Simulation summary

MnSrGe2O6 (C2/c) | HSE | computed band gap: 3.0 eV [measured: band gap = 3.39 eV (powder, diffuse reflectance)]